Reported measurements

formula	unit cell volume (measured) [Å³]
Sc7Cl10 (C2/m, 34 atoms per cell, diffraction)	806.2
Ti3Al (DO19, P63/mmc, 8 atoms per cell)	133.2
TlHg3 (L1_2, Pm-3m, Z = 1)	101.2
LiRh (WC type, P-6m2, 2 atoms per cell)	26.48